Simulation summary

NaClF6 (space group R-3) | PBE0-1/3 | lowest optical phonon at the zone centre (negative if imaginary) -158.6 cm⁻¹
MgGeN2 (space group R3m), +1% uniaxial strain along [0001] | PBEsol | lowest optical phonon at the zone centre (negative if imaginary) 150.6 cm⁻¹ | mean lattice thermal conductivity at 300 K 46.88 W/(m K) | lattice thermal conductivity across the c axis at 300 K 54.00 W/(m K) | lattice thermal conductivity along the c axis at 300 K 32.64 W/(m K) | mean lattice thermal conductivity at 300 K with a single isotope of each element 52.74 W/(m K)
SnB2O3H2 (space group P31m), on the lattice of SnB2O3F2 | r²SCAN+rVV10 | lowest optical phonon at the zone centre (negative if imaginary) 141.8 cm⁻¹
InB4As2P3 (space group R3m) | PBEsol | lowest optical phonon at the zone centre (negative if imaginary) 25.19 cm⁻¹
FeGaSi (space group F-43m) | PET-OMat-S (machine-learned potential) | lowest optical phonon at the zone centre (negative if imaginary) 227.7 cm⁻¹
MnCoNi4 (space group Pmm2), at 20 GPa | MEAM (force field) | lowest optical phonon at the zone centre (negative if imaginary) 117.7 cm⁻¹
NbNi5 (space group F-43m), at 6 GPa | r²SCAN | lowest optical phonon at the zone centre (negative if imaginary) 105.6 cm⁻¹
WTaGe2Si2 (space group Amm2) | PBEsol | lowest optical phonon at the zone centre (negative if imaginary) 117.8 cm⁻¹ | electron-phonon coupling constant λ 0.227 | electrons' mean free path at 300 K 13.30 nm
Hf4ZnSnC2 (space group P-6m2) | SevenNet-l3i5 (machine-learned potential) | lowest optical phonon at the zone centre (negative if imaginary) 42.83 cm⁻¹
Al2Ga2SbAs3 (space group Pmm2), -0.75% biaxial strain in the (001) plane | HSE06 | lowest optical phonon at the zone centre (negative if imaginary) 59.53 cm⁻¹
Sr2CoGe (space group R3m) | MACE-MPA-0 (machine-learned potential) | lowest optical phonon at the zone centre (negative if imaginary) 69.78 cm⁻¹
B1 ScS, -2.25% uniaxial strain along [001] | PBEsol | lowest optical phonon at the zone centre (negative if imaginary) 318.9 cm⁻¹
Si (space group Ia-3), -3% biaxial strain in the (001) plane | PBEsol (remark: metallic, and in good metals electrons carry most of the heat; the lattice part leaves out scattering by electrons, so may be too high) | lowest optical phonon at the zone centre (negative if imaginary) 135.3 cm⁻¹ | mean lattice thermal conductivity at 300 K 5.597 W/(m K) | mean lattice thermal conductivity at 300 K with a single isotope of each element 5.628 W/(m K) [experiment: unstrained Si (Ia-3): thermal conductivity 20 W/(m K) (polycrystal, 300 K, measured total)]
ZrGaGe2 (space group I4/mmm) | r²SCAN | lowest optical phonon at the zone centre (negative if imaginary) 80.19 cm⁻¹
1T-SiTe2 (space group P-3m1), +2% uniaxial strain along [11-20], other dimensions held | optB88-vdW | lowest optical phonon at the zone centre (negative if imaginary) 76.57 cm⁻¹
RbKSe (space group P4_2/mmc) | PET-OMAD-S+D3(BJ) (machine-learned potential) | lowest optical phonon at the zone centre (negative if imaginary) 61.68 cm⁻¹ | mean lattice thermal conductivity at 300 K 1.671 W/(m K) | lattice thermal conductivity across the c axis at 300 K 1.714 W/(m K) | lattice thermal conductivity along the c axis at 300 K 1.584 W/(m K) | mean lattice thermal conductivity at 300 K with a single isotope of each element 1.679 W/(m K)
Rb2LiRhF6 (space group Fm-3m) | B1WC | lowest optical phonon at the zone centre (negative if imaginary) 99.32 cm⁻¹
ordered In0.5Al0.5As0.75Sb0.25 (space group R3m), +2% uniaxial strain along [1-100] | PBEsol | lowest optical phonon at the zone centre (negative if imaginary) 28.77 cm⁻¹
CsKNaP (space group P-3m1) | PBEsol | lowest optical phonon at the zone centre (negative if imaginary) 40.70 cm⁻¹
ScNb2Zn6 (space group P6/mmm) | PBEsol | lowest optical phonon at the zone centre (negative if imaginary) 99.51 cm⁻¹
ZrSe2I2 (space group C2/m), +2% biaxial strain in the (001) plane | HSE06+D3(BJ) | lowest optical phonon at the zone centre (negative if imaginary) 45.51 cm⁻¹
PbHg3Te4 (space group P-43m) | r²SCAN | lowest optical phonon at the zone centre (negative if imaginary) 10.29 cm⁻¹
HfPt7 (space group Fm-3m) | HSE06 | lowest optical phonon at the zone centre (negative if imaginary) 76.73 cm⁻¹
ordered Ge0.625Si0.375 (space group Cm), +1% biaxial strain in the (010) plane | Tersoff (force field) | lowest optical phonon at the zone centre (negative if imaginary) 120.4 cm⁻¹
Ga5B2As4Sb3 (space group R3m) | SevenNet-l3i5 (machine-learned potential) | lowest optical phonon at the zone centre (negative if imaginary) 23.78 cm⁻¹
Pd2Zn3 (space group P-3m1) | r²SCAN | lowest optical phonon at the zone centre (negative if imaginary) 98.92 cm⁻¹
LaScGa2 (space group P4/mmm), -1% uniaxial strain along [001] | HSE06 | lowest optical phonon at the zone centre (negative if imaginary) 86.54 cm⁻¹
Ag3Cd2BiO6 (space group C2/m), -3% biaxial strain in the (010) plane, other dimensions held | MACE-MPA-0 (machine-learned potential) | lowest optical phonon at the zone centre (negative if imaginary) 16.26 cm⁻¹
Cs2TeI4 (space group I4/mmm) | r²SCAN | lowest optical phonon at the zone centre (negative if imaginary) 15.17 cm⁻¹
SrMgAg2In2 (space group P-3m1) | HISS | lowest optical phonon at the zone centre (negative if imaginary) 47.99 cm⁻¹
MnPb2 (space group I4/mcm), +4.5% shear strain between [110] and [001] | PBEsol | lowest optical phonon at the zone centre (negative if imaginary) 51.49 cm⁻¹
BN (space group Fmm2), +3.6% shear strain between [001] and [010] | LDA | lowest optical phonon at the zone centre (negative if imaginary) 730.4 cm⁻¹